When CaB2O4-I is calculated with a hybrid's calculation of manganese's light (HSE06 ΔSCF on r2SCAN+U's structure, scaled to measurement), the emission energy E_em of Mn²⁺ is 2.36 eV. When tetragonal ZnBeF4 in I4_1/amd is calculated with a hybrid's calculation of manganese's light (HSE06 ΔSCF on r2SCAN+U's structure, scaled to measurement), the emission energy E_em of Mn²⁺ is 2.45 eV. When orthorhombic CaZnSiO4 in Pnma is calculated with a hybrid's calculation of manganese's light (HSE06 ΔSCF on r2SCAN+U's structure, scaled to measurement), the emission energy E_em of Mn²⁺ is 1.83 eV. When CaPb2TeO6 in R-3 is calculated with a hybrid's calculation of manganese's light (HSE06 ΔSCF on r2SCAN+U's structure, scaled to measurement), the emission energy E_em of Mn²⁺ is 2.191 eV.